Computed values

* orthorhombic SrCaGe in Pnma, orthorhombic: HSE volume 30.9 Å³ per atom; vs expt.: volume = 30.77 Å³/atom (diffraction)